How well do first-principles methods describe NiWO4 (P2/c)?

Volume: calculated: PBE 10.87 Å³/atom; LDA 9.96 Å³/atom; HSEsol 10.37 Å³/atom; rev-vdW-DF2 10.6 Å³/atom; MS2 10.55 Å³/atom; HSE06 10.69 Å³/atom; PBEsol 10.43 Å³/atom; optB88-vdW 10.72 Å³/atom; r2SCAN 10.61 Å³/atom; PBE0 10.68 Å³/atom; vdW-DF-cx 10.45 Å³/atom; r²SCAN+U+rVV10 10.61 Å³/atom; CHGNet 0.3.0 (machine-learned potential) 11.22 Å³/atom; r²SCAN+rVV10 10.49 Å³/atom | experiment: 10.65 Å³/atom (diffraction)
Heat capacity at 300 K: calculated: r²SCAN+U, quasi-harmonic to first order, at constant pressure, with the electrons' part, if any 111 J/(K mol NiWO4) | experiment: 121.6 J/(mol K) (heat capacity, 298 K)
Highest zone-center phonon (calculated without LO-TO splitting): calculated: MS2 865 cm⁻¹; revTPSS 841 cm⁻¹; HSE06 915 cm⁻¹; LDA 826 cm⁻¹; PBE0 917 cm⁻¹; PBEsol 823 cm⁻¹; BEEF-vdW 824 cm⁻¹; PET-OMat, harmonic, on a structure that the potential relaxed and DFT didn't 846 cm⁻¹; BLYP 801 cm⁻¹; r2SCAN 874 cm⁻¹; PBEsol+U 880 cm⁻¹; optB88-vdW 822 cm⁻¹; r²SCANh 906 cm⁻¹; PBE 815 cm⁻¹ | experiment: 892 cm⁻¹ (monoclinic wolframite, single crystal, 300 K, polarized Raman scattering)